First-principles data

At the GFN1-xTB (tight binding) level, titanium dioxide-B (+1.5% [001] uniaxial strain) shows a volume per atom of 11 Å³ per atom. Measurements on unstrained TiO2 (P42/mnm) find a volume of 10.39 Å³/atom (diffraction).